## Sr2InTaO6 in C2/m
r²SCAN results
V/N: 13.4 Å³ per atom
measured: volume 13.61 Å³/atom (diffraction)

## Sr2CoReO6 in I4/m
LAK results
remark: doubtful
calculated bandgap energy: 0.00 eV